When Tm3InN (Pm-3m, Z = 1, diffraction) is measured, the unit cell volume is 104.4 Å³, or 20.87 Å³ per atom.